[a hybrid's calculation of manganese's light (HSE06 ΔSCF on r2SCAN+U's structure, scaled to measurement)] Li2Cu2Mg2PH4Br9 [P1]: energy of Mn²⁺'s emission = 2.33 eV